Experimentally, TaC (Fm-3m) at ambient pressure has a volume of 11.04 Å³/atom (diffraction). Within LDA, B1 TaC (at 12 GPa) is found to have an atomic volume of 10.4 A^3/atom. a (11-20)-oriented trigonal PtSeTe surface in P3m1 (3.9 Å film) was studied in PBEsol, where its average nearest-neighbor distance equals 2.425 Å, its film thickness t from the outermost nuclear positions equals 2.993 Å and its shortest nearest-neighbor distance equals 2.348 Å. Within PBEsol, CuAu-ordered Ga0.5Al0.5N (+1% biaxial strain in the (001) plane) is found to have a unit cell dimension a of 3.175 Å, a c-axis length of 4.377 Å, a density of 4.695 g/cc, an average nearest-neighbor distance of 1.915 Å, a shortest Ga nearest-neighbour distance of 1.955 Å and a longest Ga–neighbour distance in the first coordination sphere of 1.955 Å. In the lab, SrF2 (Pnma) shows a refractive index of 1.482 (PbCl2 type, at 589 nm). Within HSE06, of the electrons alone, at long wavelengths, PbCl2-type SrF2 is found to have a n_max − n_min of 0.001 and a n of 1.492. tetragonal Cs4K3Fe2F11 in I4/mmm was studied in r2SCAN+U, where its formation energy equals -2.83 eV atom⁻¹. trigonal CsAlSiO4 in P31c was studied in r2SCAN, where its formation energy equals -3.02 eV atom⁻¹. As measured, CaSn(BO3)2 (R-3) has a density of 4.2 g/cm³ (nordenskiöldine, dolomite type, natural mineral). rhombohedral CaSn(BO3)2 in R-3 was studied in r2SCAN, where its density equals 4.17 g/cc, its E_hull (compound itself excluded from the hull) equals -16 meV/atom and its cohesion energy equals 6.11 eV atom⁻¹. SbSI in Pnma was studied in HSE06 with spin-orbit coupling, where its E_g,dir − E_g (HSE06+SOC) equals 0.16 eV and its HSE06 energy gap without minus with spin-orbit interaction equals 0.24 eV. As measured, Al2O3 (R-3c) has a band gap of 8.8 eV. Within an optimally tuned hybrid, α-Al2O3 in R-3c is found to have a calculated energy gap of 9.91 eV. rhombohedral HgReCl6 in R3 was studied in HSE06, where its formation energy equals -0.77 eV atom⁻¹. Within r2SCAN, SrCa2MoO6 in R3 (no spin) is found to have a density of 4.42 g/cc and a cohesion energy of 5.77 eV atom⁻¹. hexagonal LiVI3 in P6322 was studied in r2SCAN+U+rVV10, where its density equals 4.81 g/cc. As measured, Rb (Im-3m) has a plasma energy of 3.65 eV (from optical plasma edge, core polarisation neglected). Within vdW-DF-cx, body-centered cubic Rb is found to have a density of states within about 0.2 eV of the Fermi energy of 0.768 states/eV per atom, a Fermi-surface average of v_F of 7.964 10⁵ m/s, an isotropically averaged Drude plasma energy of 4.342 eV and a product of resistivity and electron mean free path, averaged over directions of 21.86 10⁻¹⁶ Ω m². Within r2SCAN, monoclinic LaNbO4 is found to have an E_hull (compound itself excluded from the hull) of -84 meV/atom. monoclinic K2TlFe3O6 in C2 was studied in r2SCAN, where its largest local moment equals 3.49 μB, its saturation magnetisation μ_0M_s equals 0.00 T and its min(E_non-FM) − E_FM equals -464 meV per magnetic atom. AgCuS in Cmc21 was studied in r2SCAN, where its magnetic moment equals 0.00 μ_B/atom. monoclinic Na2WTcO6 in C2/m was studied in HSE06, where its atomic volume equals 11.3 A^3/atom. monoclinic Li2HfBr6 in C2/m was studied in DD-r2SCANH with spin-orbit coupling, where its calculated energy gap equals 5.18 eV. GdY3S6 in R3 was studied in PBE, where its largest local moment equals 6.88 μB, its saturation magnetisation μ_0M_s equals 0.32 T and its min(E_non-FM) − E_FM equals 0.0 meV per magnetic atom. tetragonal CuBO2 in I-42d was studied in HSE06, where its atomic volume equals 8.0 A^3/atom. Within r2SCAN+rVV10, rhombohedral K3Ac2Te4I in R-3m is found to have a density of 4.02 g/cc, an E_hull (compound itself excluded from the hull) of 95 meV/atom and a cohesion energy of 3.84 eV atom⁻¹. Within r2SCAN, YNb4N5 in R-3m is found to have a density of 7.87 g/cc, an E_hull (compound itself excluded from the hull) of 56 meV/atom, a cohesion energy of 6.78 eV atom⁻¹ and a N(E_F) of 0.13 per eV per atom. CsCuFeF6 in C2/c was studied in r2SCAN+U, where its density equals 4.32 g/cc and its E_hull (compound itself excluded from the hull) equals -12 meV/atom. Within r2SCAN+rVV10, for the best-conducting or the mean polarisation, rhombohedral LuHCl in R-3m is found to have a photon energy at which the imaginary part of the interband dielectric function reaches 1 (highest-conductivity polarization or polarization average) of 0.43 eV. Within r2SCAN+rVV10, Dy2CCl2 in P-3m1 is found to have an atomic volume of 21.5 A^3/atom. In the lab, FeS (P63/mmc) shows a density of 4.84 g/cm³ (NiAs type) and a cohesive energy of 4.14 eV per atom (NiAs type). Within r2SCAN, NiAs-type FeS in P63/mmc is found to have a density of 4.87 g/cc, an E_hull (compound itself excluded from the hull) of 117 meV/atom, a cohesion energy of 4.24 eV atom⁻¹ and a N(E_F) of 0.68 per eV per atom. Within r2SCAN, tetragonal CoMnSe2 in P-4m2 is found to have a density of 4.89 g/cc. Within r2SCAN, YBC in Cmcm is found to have a formation energy of -0.55 eV atom⁻¹. AlLuO3 in P3m1 was studied in MS2, where its hole effective mass (harmonic mean over directions) equals 1.259 m0. As measured, HfO2 (phase not stated) has a formation enthalpy of -271.5 kcal/mol (298 K). rutile HfO2 in P42/mnm was studied in r2SCAN, where its formation energy equals -3.76 eV atom⁻¹. orthorhombic NaBeN in Pnma was studied in r2SCAN, where its density equals 2.23 g/cc, its E_hull (compound itself excluded from the hull) equals 38 meV/atom and its cohesion energy equals 3.93 eV atom⁻¹. Ru3Rh in Pm-3m was studied in r2SCAN, where its formation energy equals 0.08 eV atom⁻¹.